HgCu<sub>2</sub>C<sub>4</sub>N<sub>4</sub> in Pmmm, No. 47 | r2SCAN+rVV10 | calculated band-gap energy 0.00 eV
CaK<sub>2</sub>Se<sub>2</sub> in P-3m1, No. 164 | r2SCAN+rVV10 | calculated band-gap energy 2.57 eV
AlInO<sub>3</sub> in R32, No. 155, -3.6% isotropic strain within the (10-10) plane | GGA-PBEsol | calculated band-gap energy 2.35 eV
SbI2 in I4/mmm | PBE+D3(BJ) | calculated band-gap energy 0.00 eV
V2TaMoO8 in Cmmm | GGA-PBEsol | calculated band-gap energy 0.00 eV
CsAu(IO3)4 in P1 | HSE06 hybrid DFT | calculated band-gap energy 3.53 eV; vs experimental value: CsAu(IO3)4 (C2): band gap 2.6 eV
S<sub>2</sub>I<sub>2</sub> in Aea2, No. 41 | HSE06 hybrid DFT | calculated band-gap energy 2.15 eV
SnGaCaH in P3m1, No. 156, lattice parameters set to CaGaGeH values | GGA-PBEsol | calculated band-gap energy 0.00 eV
Tl<sub>3</sub>SbS<sub>3</sub> in R3m, No. 160 | HSE06 hybrid DFT | calculated band-gap energy 1.11 eV; vs experimental value: band gap 1.48 eV (direct)
zinc-blende mercury selenide in F-43m, No. 216, at p = 2 GPa | PBE0 (remark: doubtful: the k-mesh, or the interpolation on it, may be too coarse) | calculated band-gap energy 0.54 eV; vs experimental value: HgSe (F-43m) at ambient pressure: band gap 0.0 eV (zero-gap material)
CuCa<sub>2</sub>PBr<sub>2</sub> in P6<sub>3</sub>/mmc, No. 194 | r2SCAN+rVV10 | calculated band-gap energy 1.25 eV
ordered Ba<sub>0.5</sub>Sr<sub>0.5</sub>HI in P4mm, No. 99 | HSE06 hybrid DFT | calculated band-gap energy 3.72 eV
ordered Cd<sub>0.5</sub>Zn<sub>0.5</sub>S in P3m1, No. 156 | GGA-PBEsol | calculated band-gap energy 1.31 eV
AgLiI<sub>2</sub> in R-3m, No. 166 | r2SCAN+rVV10 | calculated band-gap energy 2.73 eV
wurtzite ZnO in P63mc, -0.8% biaxial strain in the (0001) plane | HSE06@PBE | calculated band-gap energy 2.58 eV; vs experimental value: unstrained ZnO (P63mc): band gap 3.2 eV (bulk)
PrFe4P12 in Im-3 | r2SCAN meta-GGA (remark: 4f levels left out) | calculated band-gap energy 0.00 eV; vs experimental value: band gap 0 eV (filled skutterudite, a metal, no gap)
NiSbSe in P2<sub>1</sub>3, No. 198 | HSE06 hybrid DFT | calculated band-gap energy 0.00 eV
cesium peroxide in Immm, No. 71, +1.2% isotropic strain within the (001) plane | HSE06@PBE | calculated band-gap energy 3.32 eV
Cu<sub>3</sub>RbS<sub>2</sub> in C2/m, No. 12 | HSE06 hybrid DFT | calculated band-gap energy 1.52 eV
InZn<sub>2</sub>AgSe<sub>4</sub> in I-42m, No. 121 | HSE06 hybrid DFT | calculated band-gap energy 1.49 eV
fluorite-type SiO2 in Fm-3m | GW (G0W0 from PBE) | calculated band-gap energy 3.50 eV; vs experimental value: SiO2 (phase not stated): band gap 9.0 eV (indirect)
defect chalcopyrite cadmium indium selenide | GW (G0W0 from r2SCAN) | calculated band-gap energy 2.12 eV; vs experimental value: band gap 1.3 eV (β, indirect, absorption edge)
Rb2WSe4 in Pnma | HSE06 hybrid DFT | calculated band-gap energy 2.00 eV
chalcopyrite FeAgSe<sub>2</sub> in I-42d, No. 122 | HSE06 hybrid DFT | calculated band-gap energy 1.71 eV; vs experimental value: band gap 0.23 eV (chalcopyrite)